DFT results

Within MACE-MPA-0 (a learned potential that was trained on PBE), at its own relaxed structure and not DFT's, LuNi (Pnma) is found to have a volume of 18.8 Å³ per atom.

La3Cu4 (Cmcm) was studied in r2SCAN, where its plasma frequency equals 2.85 eV, its rms Fermi velocity equals 2.91 ×10⁵ m/s, its resistivity times mean free path equals 18.7 ×10⁻¹⁶ Ω m², its lowest plasma frequency equals 2.79 eV, its highest plasma frequency equals 2.94 eV and its resistivity times mean free path along best axis equals 17.9 ×10⁻¹⁶ Ω m².

Within HSE06 + spin-orbit coupling, CB electrons in wurtzite AlAs is found to have a Seebeck coefficient at 900 K (doping 1e+18 per cm³) of -724 μV/K, a Seebeck coefficient at 900 K (doping 1e+19 per cm³) of -526 μV/K, a Seebeck coefficient at 900 K (doping 1e+20 per cm³) of -329 μV/K and a Seebeck coefficient at 900 K (doping 1e+21 per cm³) of -145 μV/K.

pyrite-type MgTe2(100) surface (Pa-3, cubic) (Te termination above Mg, from the bulk band edges) was studied in r2SCAN+rVV10, where its surface electron affinity equals 3.98 eV.

In1 Mg1 Pd2 (P4/mmm, tetragonal) was studied in r2SCAN, where its states at the Fermi level equals 0.35 per eV per atom.

Within r2SCAN, In4AlSb4As (Imm2) is found to have a lowest optical phonon at the zone centre (negative if imaginary) of 35.99 cm⁻¹.

Within HSE06 + spin-orbit coupling, electrons in LiTa3O8 (P21/c) is found to have a Seebeck coefficient at 600 K (doping 1e+18 per cm³) of -742 μV/K, a Seebeck coefficient at 600 K (doping 1e+19 per cm³) of -544 μV/K, a Seebeck coefficient at 600 K (doping 1e+20 per cm³) of -347 μV/K and a Seebeck coefficient at 600 K (doping 1e+21 per cm³) of -159 μV/K.

Within r2SCAN, C1 Ge1 Sb1 Y4 (Cmcm, orthorhombic) is found to have an absorption of a small sphere in water (400 to 700 nm) of 14 μm²/μm³ and an absorption of a small sphere in water (700 to 1350 nm) of 7.8 μm²/μm³.

Within r2SCAN+rVV10, C6H6N4S2 (P21/c) is found to have a volume of 10.4 Å³ per atom. In experiments on C6H6N4S2 (P21/c), the volume is 10.74 Å³/atom (150 K, diffraction).

Within r2SCAN, trigonal Y2O2S(01-11) surface (O termination above Y) is found to have a filled surface states above valence top of 0.22 eV and a tensile surface stress averaged over directions of 1.8 N/m.

Cs2 H4 Pd1 (P42/mnm, tetragonal) was studied in r2SCAN+rVV10, where its energy above hull equals 0.0 meV/atom, its cohesive energy equals 2.54 eV/atom and its density equals 3.79 g/cm³.

Within r2SCAN, Ni2 Si2 Zr1 (I4/mmm, tetragonal) (+2% (001) biaxial strain) is found to have a strain normal to the (001) plane of -1.982 %.

Within r2SCAN, Ag1 Cu2 F8 Ru1 (P-1, triclinic) (remark: may be too low, without LO-TO splitting) is found to have a highest phonon frequency of 527 cm-1.

Within r2SCAN, Al1 La1 Pt4 (Cmmm, orthorhombic) is found to have an elastic constant (C11) of 239 GPa, an elastic constant (C12) of 118 GPa, an elastic constant (C13) of 136 GPa, an elastic constant (C22) of 259 GPa, an elastic constant (C23) of 125 GPa and an elastic constant (C33) of 311 GPa.

Within r2SCAN, Li1 S2 Sb1(10-11) surface (R-3, rhombohedral) (Sb termination above S, from the bulk band edges) is found to have a surface ionization energy of 5.44 eV.

Within r2SCAN, Na2ZrGe2O7 (P-1) is found to have a strongest infrared line of 707 cm-1, a strongest infrared line's intensity of 1250 km/mol, a total infrared intensity of 9242 km/mol and a highest polar longitudinal frequency of 957 cm-1.

The (110) surface of ZnHf2O5 (Cmcm) was studied in r2SCAN, where its surface energy equals 0.92 J/m².

Within r2SCAN, Mg6PtCu5 (Cmmm) is found to have an absorption of a small sphere in water (400 to 700 nm) of 16 μm²/μm³ and an absorption of a small sphere in water (700 to 1350 nm) of 2.4 μm²/μm³.

Within r2SCAN + spin-orbit coupling, holes in As1 Cd1 P1 Si1 (Cc, monoclinic) is found to have a Seebeck coefficient at 900 K (doping 1e+18 per cm³) of 679 μV/K, a Seebeck coefficient at 900 K (doping 1e+19 per cm³) of 483 μV/K, a Seebeck coefficient at 900 K (doping 1e+20 per cm³) of 300 μV/K and a Seebeck coefficient at 900 K (doping 1e+21 per cm³) of 149 μV/K.

Within HSE06, Al on Be's site in HgBeTe2 (I-42d) is found to have a transition level above valence band (+1/0) of 1.89 eV and a transition level below conduction band (+1/0) of 0.02 eV.

rock-salt BaTe(100) surface (Fm-3m, cubic) (atoms: as cut) was studied in band alignment in G0W0 (on r2SCAN's bands), where its surface ionisation energy by G0W0 equals 5.34 eV and its surface electron affinity by G0W0 equals 2.32 eV. Measurements on BaTe (cubic, Fm-3m) find a surface ionisation energy of 4.8 eV (298 K, photoelectric threshold) and a surface electron affinity of 1.43 eV (298 K).

Br6 Cu2 W1 (R-3, rhombohedral) was studied in r2SCAN+rVV10, where its lowest optical phonon at the zone centre (negative if imaginary) equals 46.67 cm⁻¹.

Within r2SCAN, Pb substituting for In in Ti2In (I4/mmm) (1 in 9) is found to have a density of states within about 0.4 eV of the Fermi level of 0.871 states/eV per atom.

Within r2SCAN+rVV10, (TiO2)0.514(GeO2)0.369(Ta2O5)0.117 glass (remark: a learned potential made the glass) is found to have a mean Born charge (Ge) of 3.97 e, a mean Born charge (O) of -2.27 e, a mean Born charge (Ta) of 5.84 e and a mean Born charge (Ti) of 4.85 e.

C10H12N2O8S2 (P-1, triclinic) (+2% (001) biaxial strain) was studied in GLLB-SC, where its calculated band gap equals 6.06 eV.

Ag2 Ga9 Sr3 (Immm, orthorhombic) was studied in r2SCAN, where its unscreened plasma energy of free electrons equals 3.51 eV, its least unscreened plasma energy over polarisations equals 2.78 eV, its lowest plasmon equals 12.51 eV, its plasmonic quality −ε1/ε2 at 633 nm equals 0.15, its sunlight absorbed by an opaque piece equals 38 % and its daylight through a 10 nm film equals 16 %.

Within PBEsol, NbMoN (P4/nmm) (-2% biaxial strain in the (001) plane) is found to have a lowest optical phonon at the zone centre (negative if imaginary) of 146.8 cm⁻¹.

C3 S8 (P-1, triclinic) was studied in r2SCAN+rVV10, where its hole mass (at 6° from [1−10]) equals 0.66 m_e, its hole mass (at 34° from [10−1]) equals 3.0 m_e and its hole mass (at 23° from [101]) equals 6.0 m_e.

Cu2 Se5 Sr2 Zr1 (C2/m, monoclinic) was studied in a photodiode's simulation (drift-diffusion, with HSE06's gap and AMSET on r2SCAN's bands), where its saturation current density equals 1333.1 A/cm² and its quantum efficiency at 470 nm equals 100 %.

As4 Ba2 Ca1 Ga2 (C2/m, monoclinic) was studied in r2SCAN + spin-orbit coupling (remark: The undoped crystal's own electrons and holes change the coefficient by 10 μV/K or more up to 10¹⁸ per cm³ at 300 K, up to 10²⁰ at 600 K and up to 10²⁰ at 900 K, and the second set's often at heavier doping and lower temperature too. Those values, of which some even have their sign reversed, hang on the gap, and on giving electrons and holes the same relaxation time. r2SCAN usually makes a gap too narrow. HSE06 gives these bands a gap of 0.52 eV), where its undoped conductivity over relaxation time (best conducting, 300 K) equals 0.10 ×10¹⁸ per Ω m s, its undoped conductivity over relaxation time (best conducting, 600 K) equals 2.4 ×10¹⁸ per Ω m s, its undoped conductivity over relaxation time (best conducting, 900 K) equals 9.1 ×10¹⁸ per Ω m s, its undoped conductivity over relaxation time (second, 300 K) equals 0.046 ×10¹⁸ per Ω m s, its undoped conductivity over relaxation time (second, 600 K) equals 0.93 ×10¹⁸ per Ω m s and its undoped conductivity over relaxation time (second, 900 K) equals 2.9 ×10¹⁸ per Ω m s.

A vacant F site (Vac(F)) in Cu1 F1 S1 Sr1 (P4/nmm, tetragonal) was studied in r2SCAN with HSE06 band edges, where its unpaired electrons (charge +1) equals 0.00 and its unpaired electrons (charge 0) equals 1.

CB electrons in La2 Mg1 O4 (I4/mmm, tetragonal) was studied in HSE06 + spin-orbit coupling, where its highest power factor over relaxation time (300 K) equals 3.0 ×10¹⁰ W/(m K² s), its highest power factor over relaxation time (600 K) equals 8.4 ×10¹⁰ W/(m K² s) and its highest power factor over relaxation time (900 K) equals 15 ×10¹⁰ W/(m K² s).